For cobalt (Co), the first ionization energy is 7.88 eV.

Nickel (Ni) has a first ionization energy of 7.64 eV.